Simulation summary

crystal, space group, functional, volume [Å³ per atom], measured
PbSb2O6, P-31m, DFT-HSE06, 15, volume = 14.49 Å³/atom (diffraction)
ordered Al0.75Ga0.25As, P-43m, DFT-PBEsol, 23, -
Cd3Zn3(BO3)4, R3, r2SCANh, 11, -
Li2SO4·H2O, P1, DFT-PBEsol, 10, Li2H2SO5 (P21): volume = 10.33 Å³/atom (diffraction)